Calculated properties

At the DFT-r2SCAN level, γ-TiAl shows a formation energy per atom of -0.44 eV atom⁻¹. As measured, TiAl (P4/mmm) has a formation enthalpy of -72.7 kJ/mol, or -0.377 eV per atom. At the DFT-PBEsol level, ScAg4Sn [F-43m, No. 216] shows a formation energy per atom of -0.13 eV atom⁻¹. At the DFT-HSE06 level, NaLiTa2O6 [R3] (1 + 1 superlattice) shows a formation energy per atom of -2.75 eV atom⁻¹. According to DFT-r2SCAN, Ca2NiRhSn4 [Amm2] has a formation energy per atom of -0.59 eV atom⁻¹. According to SG4, Nb2Mo2SeTe7 [P3m1] (remark: doubtful: it includes the strain energy of another functional's geometry) has a formation energy per atom of -0.41 eV atom⁻¹. According to DFT-r2SCAN, stalderite (TlCuZn2As2S6) has a formation energy per atom of -0.50 eV atom⁻¹. At the DFT-r2SCAN level, spinel CuInSnS4 [Imma, No. 74] shows a formation energy per atom of -0.59 eV atom⁻¹. According to r2SCAN+rVV10, SrNi4Sn2 [I4/mcm, No. 140] has a formation energy per atom of -0.30 eV atom⁻¹. At the r2SCAN+U level, a random substitutional alloy of BaNi0.25Co0.75O3 [P6_3/mmc, No. 194] shows a formation energy per atom of -1.94 eV atom⁻¹. According to DFT-r2SCAN, ScZr4Ti [P-1, No. 2] has a formation energy per atom of 0.07 eV atom⁻¹. According to DFT-r2SCAN, YScCu3 [Cmcm] has a formation energy per atom of -0.23 eV atom⁻¹. According to DFT-r2SCAN, TlTa(AsO4)2 [P-3m1, No. 164] has a formation energy per atom of -1.78 eV atom⁻¹. According to DFT-r2SCAN, Ca2Y [Cmcm] has a formation energy per atom of 0.07 eV atom⁻¹. At the r2SCAN+rVV10 level, a random substitutional alloy of Pb0.255Sr0.745S [Fm-3m, No. 225] shows a formation energy per atom of -2.02 eV atom⁻¹. At the DFT-r2SCAN level, WNi6Al [P4/mmm] shows a formation energy per atom of -0.19 eV atom⁻¹. According to r2SCAN+rVV10, C11H11N3O [P-1] has a formation energy per atom of -0.10 eV atom⁻¹. At the r2SCAN+rVV10 level, Y3Ag2 [P4/mbm, No. 127] (spin-restricted) shows a formation energy per atom of -0.20 eV atom⁻¹. According to r2SCAN+U+rVV10, BiCrO3 [Pnma] has a formation energy per atom of -1.88 eV atom⁻¹. At the DFT-r2SCAN level, TlMoBr4 [P21/c] shows a formation energy per atom of -0.85 eV atom⁻¹. At the r2SCAN+rVV10 level, Ba2PdTe [R-3m] shows a formation energy per atom of -1.21 eV atom⁻¹. At the r2SCAN+rVV10 level, Sr2Sb3 [P2_1/c, No. 14] shows a formation energy per atom of -0.97 eV atom⁻¹. At the DFT-r2SCAN level, TaCo4Cu [F-43m, No. 216] shows a formation energy per atom of 0.00 eV atom⁻¹. At the SevenNet-0 (machine-learned potential) level, TaO2F [Imma, No. 74] shows a formation energy per atom of -3.02 eV atom⁻¹. According to DFT-r2SCAN, Y4Au5In [P4/mmm, No. 123] has a formation energy per atom of -0.81 eV atom⁻¹. According to DFT-r2SCAN, CsKBaMnBr6 [P3m1, No. 156] has a formation energy per atom of -2.00 eV atom⁻¹. At the DFT-PBEsol level, La3YAl4S12 [Pm, No. 6] shows a formation energy per atom of -1.67 eV atom⁻¹. At the r2SCAN+rVV10 level, Co5IrTe12 [C2/m] shows a formation energy per atom of -0.17 eV atom⁻¹. According to DFT-r2SCAN, LaY3S6 [P2_1/m, No. 11] has a formation energy per atom of -2.45 eV atom⁻¹. At the r2SCAN+D3 level, C15 Laves phase CeIr2 shows a formation energy per atom of -0.81 eV atom⁻¹. At the AM05 level, Na3LiB4C4 [P-6m2, No. 187] (remark: doubtful: it includes the strain energy of another functional's geometry) shows a formation energy per atom of -0.05 eV atom⁻¹. At the r2SCAN+rVV10 level, C12H11Br4NO2 [P2_1, No. 4] shows a formation energy per atom of -0.04 eV atom⁻¹. At the DFT-r2SCAN level, Li3IrH6 [Pnma, No. 62] shows a formation energy per atom of -0.53 eV atom⁻¹.